First-principles data

At the r²SCAN with HSE06 band edges level, a missing Ag atom (v_Ag) in monoclinic Ag2ZnSiS4 in No. 7 (Wyckoff position 2a (0, 0.15, 0)) shows a transition level above valence band (0/-1) of 0.17 eV and a transition level below conduction band (0/-1) of 2.78 eV.
According to r2SCAN, triclinic PbBi6O4(PO4)4 in No. 2 has a bulk modulus of 67 GPa.
According to r2SCAN, β-SnWO4 has a volume of 16.6 Å³/atom. In experiments on SnWO4 (Pnna), the volume is 13.65 Å³/atom (diffraction).
According to r²SCAN+rVV10, the (012) surface of Cs2AgCl3 in Pnma (ending in Cs over AgCl2, Cs and Cl, from the bulk band edges) has a surface ionization energy of 5.50 eV.
At the r2SCAN level, cubic TiFeRuSn in No. 216 (at 300 kelvin) shows a lattice thermal conductivity of 16 W/(m K), an isotopically pure lattice thermal conductivity of 17 W/(m K), a lattice thermal conductivity in 100 nm grains of 10 W/(m K), a lattice thermal diffusivity of 6.0 mm²/s, an isochoric heat capacity of 2.62 MJ/(m³ K) and a heat capacity weighted anharmonic linewidth percent of frequency of 0.34.
At the r2SCAN level, tetragonal Hf4AlAs in No. 97 shows an interband ε2 (0.5 eV) of 50, an interband ε2 (0.75 eV) of 32, an interband ε2 (1 eV) of 33, an interband ε2 (1.25 eV) of 23, an interband ε2 (1.5 eV) of 19 and an interband ε2 (2 eV) of 18.
According to r2SCAN, monoclinic CaEu2B10O19 in No. 5 has a volume of 10.0 Å³/atom.
According to r2SCAN, tetragonal Sc4FeCo in No. 123 has an elastic constant (C11) of 136 GPa, an elastic constant (C12) of 38.5 GPa, an elastic constant (C13) of 43.8 GPa, an elastic constant (C33) of 103 GPa, an elastic constant (C44) of 41.4 GPa and an elastic constant (C66) of 35.1 GPa.
According to r2SCAN, ThMnZnSi in Cmcm has an energy of formation of -0.53 eV/atom.
At the r2SCAN level, an isolated As impurity in hexagonal Mn3Sn in No. 194 (remark: it replaces Sn; with a chemical potential of -0.16 eV for the replaced atom) shows a heat of solution from its element of -0.22 eV.
According to r2SCAN, tetragonal Ti2FePtSb2 in No. 122 has a gap slope with pressure of 5.8 meV/GPa, a calculated gap slope with log volume of -0.90 eV, a calculated least direct gap slope with log volume of -0.90 eV and a hydrostatic bulk modulus of 154 GPa.
At the r²SCAN+rVV10 level, Ba2MgGa2As4 in C2/m (at 300 K) shows a lattice thermal conductivity of 1.3 W/(m K), an isotopically pure lattice thermal conductivity of 1.3 W/(m K), a lattice thermal conductivity in 100 nm grains of 1.0 W/(m K), a lattice thermal diffusivity of 0.83 mm²/s, an isochoric heat capacity of 1.56 MJ/(m³ K) and a heat capacity weighted anharmonic linewidth percent of frequency of 4.9.
At the AM05 level, B2 ZrCo shows a volume of 15.4 Å³/atom. In the lab, it shows a volume of 16.09 Å³/atom (diffraction).
According to HSE06, a missing vanadium atom (Va_V) in rhombohedral BaZn3V2O8(OH)2 in No. 166 (remark: By its imaginary polar vibration the perfect crystal would distort at 0 K, and these numbers are for the undistorted form) has a transition level above valence band (+2/+1) of 1.60 eV and a transition level below conduction band (+2/+1) of 3.05 eV.
According to r2SCAN, a neutral missing As atom (v_As) (site 3 of 3) in tetragonal Ga6AlAs5Sb2 in No. 119 (28-atom supercell) has a mean outward shift of the defect site's first shell of neighbours of -0.146 Å and a largest shift of a host atom of 0.989 Å.
According to PBE0, S on O's site next to Zr on Si's site in α-quartz SiO2 in P3221 (remark: the host may rearrange around S_O–Zr_Si(+2); S_O(+2) may not be converged; the host may rearrange around S_O(+2)) has a binding energy (positive if they attract) (S_O(+2) + Zr_Si(0) → S_O–Zr_Si(+2)) of 2.22 eV.
At the r²SCAN+SOC level, orthorhombic CoPt4Cu2 in No. 65 shows an orbital moments (spins along a, Co) of 0.087 μB, an orbital moments (spins along a, Cu) of -0.004 μB and an orbital moments (spins along b, Cu) of -0.005 μB.
At the PET-OMat-S (machine-learned potential) level, tetragonal MnMoO4 in No. 125 (remark: not the ground state) shows a lowest optical phonon at the zone centre (negative if imaginary) of -33.41 cm⁻¹.
At the r2SCAN level, Ta4CSe5 in C2/m shows an elastic constant (C46) of -5.8 GPa.
According to r2SCAN, rhombohedral Te3Se3 in No. 148 has a density of 5.12 g/cm³, an energy above competing phases of 19 meV/atom and a cohesive energy of 2.39 eV/atom.
According to r2SCAN, orthorhombic NiCu3 in No. 65 has a volume of 11.1 Å³/atom.
At the r2SCAN level, tetragonal Ca2Zn5Si3 in No. 115 shows a states at the Fermi level of 0.32 per eV per atom.
At the r²SCAN with HSE06 band edges level, a Co atom occupying a Ti lattice site (Co_Ti) in rutile (TiO2) shows a transition level above valence band (-2/-3) of 3.03 eV and a transition level below conduction band (-2/-3) of 0.36 eV.
At the optPBE-vdW level, a neutral missing Al atom (v_Al) (site 3 of 3) in tetragonal Rh4PtAl5 in No. 123 (40-atom supercell) shows a density of states within about 0.4 eV of the Fermi level of 0.298 states/eV per atom.